DFT results

Calculations on LaGaO3 (Pm-3m) with DFT-r2SCAN yield a bulk modulus B of 200 GPa. Experiment gives LaGaO3 (Pnma) a bulk modulus of 172 GPa (isothermal equation of state from diffraction to 2.2 GPa). With DFT (LDA), we obtain for Hf2Co3NiSi4 (P-4m2) a bulk modulus B of 212 GPa. With r2SCAN+U, we obtain for K3Ni2O4 (P21/m) a bulk modulus B of 48 GPa. With DFT-r2SCAN, we obtain for Nb2CrFe3 (P63/mmc) a bulk modulus B of 173 GPa. With DFT-r2SCAN, we obtain for ZrIrBi (F-43m) a bulk modulus B of 146 GPa. Calculations on CuPtS2 (No. 53) with DFT-r2SCAN yield a bulk modulus B of 106 GPa. Calculations on brucite Mg(OH)2 (P-3m1) with vdW-DF3-opt2 yield a bulk modulus B of 54 GPa. In experiments on Mg(OH)2 (P-3m1), the bulk modulus is 42 GPa (brucite). With r2SCAN+rVV10, we obtain for BeLiO4Sb (No. 62) a bulk modulus B of 153 GPa. Calculations on CoHfSn (No. 189) with DFT-r2SCAN yield a bulk modulus B of 149 GPa. Calculations on Cu3GeS4 (I-42m) with DFT-r2SCAN yield a bulk modulus B of 87 GPa. With r2SCAN+rVV10, we obtain for CdTh5Se4 (I4/m) a bulk modulus B of 97 GPa. With r2SCAN+U+rVV10, we obtain for C2H10MoN2O10S2 (No. 15) a bulk modulus B of 30 GPa. With DFT-r2SCAN, we obtain for AlGe4Hf2 (No. 115) a bulk modulus B of 109 GPa. Calculations on Ag3Au2Ba3 (No. 63) with DFT-r2SCAN yield a bulk modulus B of 32 GPa. With DFT-r2SCAN, we obtain for CaInN (P63mc) a bulk modulus B of 71 GPa. Calculations on A15 Mo3Sn (Pm-3n) with SOGGA yield a bulk modulus B of 241 GPa. With PET-OMAD-S (machine-learned potential), we obtain for Al3Nb4 (No. 139) a bulk modulus B of 129 GPa. With r2SCAN+U, we obtain for BCrF6In (No. 1) a bulk modulus B of 15 GPa. With DFT-r2SCAN, we obtain for Be2STe (No. 122) a bulk modulus B of 75 GPa. Calculations on Hf5N6Sc (No. 12) with DFT-r2SCAN yield a bulk modulus B of 271 GPa. With DFT-r2SCAN, we obtain for stannous sulfide (No. 198) a bulk modulus B of 23 GPa. In the lab, SnS (Pnma) shows a bulk modulus of 36.6 GPa (synchrotron powder XRD under pressure). With DFT-PBEsol, we obtain for CdSnAsSb (I212121) a bulk modulus B of 48 GPa. With r2SCAN+D4, Reuss's bound, as under hydrostatic pressure, we obtain for sylvanite (AgAuTe4) a bulk modulus B of 33 GPa. As measured, it has a bulk modulus of 41.1 GPa (low-pressure monoclinic P2/c, single crystal, 300 K, high-pressure XRD). With SevenNet-0 (machine-learned potential), we obtain for Ag2LiO6Pd3 (No. 10) a bulk modulus B of 103 GPa.